DFT results

Li2P2S6 [Pnnm] by r2SCAN => V/N 21.6 Å³ per atom [experimental value: Li2P2S6 (C2/m): volume = 20.67 Å³/atom (diffraction)]